DFT results

formula; space group; case; observed; method; remark; result
Z phase (NbCrN); -; -; a = 3.029, c = 7.36 Å (powder X-ray diffraction); DFT-r2SCAN; -; "lattice parameter along the a axis 3.007 Å; cell length c 7.365 Å; mass density 7.922 g/cc; mean nearest-neighbor separation 2.076 Å"
WC-type molybdenum monocarbide; -; Rh_Mo, 1 in 18; -; DFT-r2SCAN; -; "lattice parameter along the a axis 2.910 Å; cell length c 2.813 Å; mean distance between the dopant and its 6 nearest neighbours 2.219 Å; volumetric strain based on volume per atom -0.229 %"
Au2HfAl; Fm-3m; -; a = 6.55 Å (Cu2AlMn type, from two-phase alloy of this nominal composition, X-ray powder diffraction); DFT-PBE; -; lattice parameter along the a axis 6.617 Å
ZnSnPSb; I2_12_12_1; Se_P, 1 in 8; -; DFT-r2SCAN; -; "lattice parameter along the a axis 6.014 Å; b lattice parameter 6.033 Å; cell length c 12.03 Å; mean distance between the dopant and its 4 nearest neighbours 2.671 Å; volumetric strain based on volume per atom 1.641 %"
C10H24Cu2N4O8; P-1; -; -; r2SCAN+D3(BJ); not the ground state; "lattice parameter along the a axis 6.085 Å; b lattice parameter 8.180 Å; mass density 1.899 g/cc; mean nearest-neighbor separation 1.182 Å; shortest O–X distance (X in the first shell) 1.226 Å; first-shell O bond distance (max.) 1.421 Å"
6H-zinc(II) sulfide; P6_3mc; -1.5% uniaxial strain along [11-20]; unstrained ZnS (6H, P63mc): a = 3.82, c = 18.72 Å, density = 4.099 g/cm³; DFT-HSE06; doubtful: the cell may not be fully relaxed; "lattice parameter along the a axis 3.833 Å; cell length c 18.84 Å; mass density 4.095 g/cc; mean lateral strain ε_lat 0.401 %"
TiMn4Al intermetallic; F-43m; -1.5% biaxial strain in the (111) plane; -; DFT-r2SCAN; -; "lattice parameter along the a axis 6.584 Å; mass density 6.860 g/cc; mean nearest-neighbor separation 2.440 Å; shortest Mn–X distance (X in the first shell) 2.298 Å; first-shell Mn bond distance (max.) 2.363 Å; strain perpendicular to the (111) plane 1.502 %"
rutile GeO2; P42/mnm; -; a = 4.395, c = 2.852 Å (argutite (tetragonal)); LAK; -; "lattice parameter along the a axis 4.439 Å; cell length c 2.892 Å"
Ag2CuIn2 intermetallic; C2/m; +1.5% biaxial strain in the (010) plane; -; DFT-r2SCAN; -; "lattice parameter along the a axis 11.06 Å; b lattice parameter 2.989 Å; cell length c 7.353 Å; mass density 8.881 g/cc; mean nearest-neighbor separation 2.706 Å; shortest Cu–X distance (X in the first shell) 2.688 Å"
palladium; -; -; a = 3.89 Å (fcc, 298 K); r2SCAN+D3; -; lattice parameter along the a axis 3.889 Å
Ba2H3I; P-3m1; -; a = 4.519 Å (single crystal, single-crystal X-ray diffraction); DFT-r2SCAN; -; "lattice parameter along the a axis 4.507 Å; cell length c 8.087 Å"
In4AlN5; R3m; O substituting for N (site 5 of 5), 1 in 15; -; DFT-r2SCAN; -; "lattice parameter along the a axis 3.452 Å; cell length c 42.71 Å; mean distance between the dopant and its 4 nearest neighbours 2.206 Å; volumetric strain based on volume per atom 0.807 %"
magnesium zinc oxide (Mg3ZnO4); R3m; Ag_Mg (site 2 of 6), 5.56% Ag; -; DFT-r2SCAN; -; "lattice parameter along the a axis 2.986 Å; cell length c 59.67 Å; mean distance between the dopant and its 6 nearest neighbours 2.277 Å; volumetric strain based on volume per atom 1.450 %"
C18H10Cl2; P-1; -; a = 3.861, b = 8.664, c = 19.686 Å (single crystal, 293 K, single-crystal X-ray diffraction, on the paper's own axes); r2SCAN+D3(BJ); doubtful: two programs disagree under rVV10; lattice parameter along the a axis 3.771 Å
B2 ScIr; Pm-3m; -; a = 3.205 Å (CsCl type); DFT-r2SCAN; -; "lattice parameter along the a axis 3.218 Å; mass density 11.82 g/cc; mean nearest-neighbor separation 2.787 Å; avg. distance from Ir to its 8 NNs 2.787 Å"
Sr3Au4Al2 intermetallic; C2/m; Cu_Au (3-fold site), 1 in 12; -; DFT-r2SCAN; -; "lattice parameter along the a axis 11.69 Å; b lattice parameter 4.559 Å; cell length c 9.023 Å; mean distance between the dopant and its 3 nearest neighbours 2.513 Å; volumetric strain based on volume per atom -0.839 %"
Pb5Sn2S5Se2; Cm; -; -; DFT-r2SCAN; -; "lattice parameter along the a axis 7.329 Å; b lattice parameter 4.234 Å; cell length c 24.32 Å"
tantalum(V) oxide; Cmmm; -; Ta2O5 (rhombic): density = 8.2 g/cm³; DFT-PBEsol; -; "lattice parameter along the a axis 3.845 Å; b lattice parameter 13.02 Å; cell length c 3.865 Å; mass density 7.585 g/cc; mean nearest-neighbor separation 1.936 Å; shortest Ta–X distance (X in the first shell) 1.903 Å"
calcium aluminum fluoride (Ca2AlF8); C2/m; -; -; DFT-r2SCAN; -; "lattice parameter along the a axis 9.398 Å; b lattice parameter 7.030 Å; cell length c 4.513 Å; mass density 3.100 g/cc; mean nearest-neighbor separation 1.978 Å; lattice parameter β (conventional cell) 111.4 degrees"
Zr2TiPd2Ni2As4; Pm; -1.5% biaxial strain in the (001) plane; -; DFT-r2SCAN; -; "lattice parameter along the a axis 6.363 Å; b lattice parameter 3.779 Å; cell length c 7.467 Å; mass density 7.956 g/cc; mean nearest-neighbor separation 2.469 Å; shortest Ni–X distance (X in the first shell) 2.348 Å"
cobalt phosphoselenide; P2_1/c; -; CoPSe (pyrite type, high-pressure modification, Pa-3): density = 6.29 g/cm³ (298 K, X-ray density); DFT-HSE06; -; "lattice parameter along the a axis 5.753 Å; b lattice parameter 5.548 Å; cell length c 5.705 Å; mass density 6.370 g/cc; mean nearest-neighbor separation 2.244 Å; lattice parameter β (conventional cell) 104.7 degrees"
tantalum tungsten tin sulfide (Ta2WSnS8); Cm; -; -; r2SCAN+D3(BJ); -; "lattice parameter along the a axis 25.04 Å; b lattice parameter 3.359 Å; cell length c 5.848 Å; mass density 6.389 g/cc; mean nearest-neighbor separation 2.456 Å; lattice parameter β (conventional cell) 103.3 degrees"
Cu2CdSiS4; Pmn2_1; Te_Si, 1 in 4; -; DFT-r2SCAN; -; "lattice parameter along the a axis 7.648 Å; b lattice parameter 6.510 Å; cell length c 6.348 Å; mean distance between the dopant and its 4 nearest neighbours 2.565 Å; volumetric strain based on volume per atom 3.314 %"
C4H4I2HgN2; C2/c; -; -; rVV10; -; "lattice parameter along the a axis 10.61 Å; b lattice parameter 13.78 Å; cell length c 7.814 Å; mass density 4.085 g/cc; mean nearest-neighbor separation 1.515 Å; lattice parameter β (conventional cell) 130.5 degrees"